Ir<sub>2</sub>Y<sub>3</sub>La<sub>2</sub> (C2/m, no. 12); DFT (r2SCAN); energy above the hull (EAH) 29 meV atom⁻¹; atomisation energy per atom 5.55 eV/atom; Fermi-level density of states 0.97 per eV per atom; γ<sub>band</sub> 16.03 mJ/(mol K²); crystallographic density D<sub>x</sub> 7.74 g/cm^3; DFT+SOC formation energy -0.611 eV/atom
PtNi<sub>3</sub>La<sub>4</sub> (Pmm2, no. 25); DFT (r2SCAN); energy above the hull (EAH) 7 meV atom⁻¹; atomisation energy per atom 4.93 eV/atom; Fermi-level density of states 0.76 per eV per atom; γ<sub>band</sub> 14.40 mJ/(mol K²); crystallographic density D<sub>x</sub> 8.21 g/cm^3; DFT+SOC formation energy -0.504 eV/atom
BaAu4Al8Si (P4mm); DFT (r2SCAN); energy above the hull (EAH) 10 meV atom⁻¹; atomisation energy per atom 4.02 eV/atom; Fermi-level density of states 0.26 per eV per atom; γ<sub>band</sub> 8.7 mJ/(mol K²); crystallographic density D<sub>x</sub> 7.17 g/cm^3; DFT+SOC formation energy -0.545 eV/atom
Ru<sub>3</sub>La<sub>2</sub>Ge<sub>5</sub> (Ibam, no. 72); DFT (r2SCAN); energy above the hull (EAH) 14 meV atom⁻¹; atomisation energy per atom 5.30 eV/atom; Fermi-level density of states 0.18 per eV per atom; γ<sub>band</sub> 4.2 mJ/(mol K²); crystallographic density D<sub>x</sub> 8.40 g/cm^3
Ru4CuGa5 (P4/mmm); DFT (r2SCAN); energy above the hull (EAH) 49 meV atom⁻¹; atomisation energy per atom 4.62 eV/atom; Fermi-level density of states 0.59 per eV per atom; γ<sub>band</sub> 14.0 mJ/(mol K²); crystallographic density D<sub>x</sub> 10.09 g/cm^3
OsSc<sub>3</sub>C<sub>4</sub> (Immm, no. 71); DFT (r2SCAN); energy above the hull (EAH) 2 meV atom⁻¹; atomisation energy per atom 6.88 eV/atom; Fermi-level density of states 0.28 per eV per atom; γ<sub>band</sub> 5.36 mJ/(mol K²); crystallographic density D<sub>x</sub> 6.72 g/cm^3; DFT+SOC formation energy -0.548 eV/atom
hexagonal Y6MnSb2 (P-62m, #189); r²SCAN+rVV10; energy above the hull (EAH) 0.0 meV atom⁻¹; atomisation energy per atom 4.61 eV/atom; Fermi-level density of states 0.31 per eV per atom; γ<sub>band</sub> 6.66 mJ/(mol K²); crystallographic density D<sub>x</sub> 5.50 g/cm^3; DFT+SOC formation energy -0.710 eV/atom
full-Heusler SnMnNi<sub>2</sub>; DFT (r2SCAN); energy above the hull (EAH) 10 meV atom⁻¹; atomisation energy per atom 4.19 eV/atom; Fermi-level density of states 0.50 per eV per atom; γ<sub>band</sub> 4.72 mJ/(mol K²); crystallographic density D<sub>x</sub> 8.86 g/cm^3; DFT+SOC formation energy -0.239 eV/atom [experiment: formation enthalpy = -119 kJ/mol (by high-temperature direct reaction calorimetry)]
W8Cr (I4/mmm); DFT (r2SCAN); energy above the hull (EAH) 69 meV atom⁻¹; atomisation energy per atom 7.40 eV/atom; Fermi-level density of states 0.39 per eV per atom; γ<sub>band</sub> 8.28 mJ/(mol K²); crystallographic density D<sub>x</sub> 18.16 g/cm^3; DFT+SOC formation energy 0.074 eV/atom
Pd<sub>2</sub>LaCa<sub>4</sub> (P2<sub>1</sub>/m, no. 11); DFT (r2SCAN); energy above the hull (EAH) 99 meV atom⁻¹; atomisation energy per atom 3.31 eV/atom; Fermi-level density of states 0.84 per eV per atom; γ<sub>band</sub> 13.86 mJ/(mol K²); crystallographic density D<sub>x</sub> 4.04 g/cm^3
Al<sub>3</sub>Zn<sub>5</sub>La<sub>2</sub> (Ibam, no. 72); DFT (r2SCAN); energy above the hull (EAH) 17 meV atom⁻¹; atomisation energy per atom 3.06 eV/atom; Fermi-level density of states 0.32 per eV per atom; γ<sub>band</sub> 7.5 mJ/(mol K²); crystallographic density D<sub>x</sub> 5.75 g/cm^3
Zn<sub>2</sub>Pd<sub>2</sub>Y (I4/mmm, no. 139); DFT (r2SCAN); energy above the hull (EAH) 82 meV atom⁻¹; atomisation energy per atom 3.70 eV/atom; Fermi-level density of states 0.44 per eV per atom; γ<sub>band</sub> 5.15 mJ/(mol K²); crystallographic density D<sub>x</sub> 7.96 g/cm^3